We ran r2SCAN+DMFT at 600 K with a fixed double counting, paramagnetic on Ga4Pt7Co2Li3 (space group P4/nmm, No. 129) (double counting: fixed, bands: r2scan, kelvin: 600) and found that its DMFT bandgap E_g in the PM phase is 0.0 eV, its maximum persistent local moment μ_loc (one Cartesian component, paramagnetic DMFT) is 1.22 μ_B and its largest DMFT instantaneous on-site magnetic moment (z component) is 1.75 μ_B.

We ran PBEsol+DMFT at 600 K with a fixed double counting, paramagnetic on ZrW7 (space group Im-3m) and found that its DMFT bandgap E_g in the PM phase is 0.0 eV, its DMFT mass enhancement is 1.06, its linear specific-heat coefficient γ (DMFT, per f.u.) is 7.9 mJ/(mol K²), its equal-time local moment from DMFT is 1.711 μ_B and its long-time local moment from DMFT is 0.05 μ_B.

When α-trititanium pentaoxide (double counting: following, bands: r2scan, kelvin: 600) is calculated with r2SCAN+DMFT at 600 K, paramagnetic, the DMFT bandgap E_g in the PM phase is 0.0 eV, the maximum persistent local moment μ_loc (one Cartesian component, paramagnetic DMFT) is 0.82 μ_B and the largest DMFT instantaneous on-site magnetic moment (z component) is 1.39 μ_B. In the lab, Ti3O5 (C2/m) shows a band gap of 0.14 eV.

When Mn2Se3 (space group R-3, No. 148) (double counting: fixed, bands: pbesol, kelvin: 600) is calculated with PBEsol+DMFT at 600 K with a fixed double counting, paramagnetic, the DMFT bandgap E_g in the PM phase is 0.0 eV, the maximum persistent local moment μ_loc (one Cartesian component, paramagnetic DMFT) is 3.86 μ_B and the largest DMFT instantaneous on-site magnetic moment (z component) is 3.99 μ_B.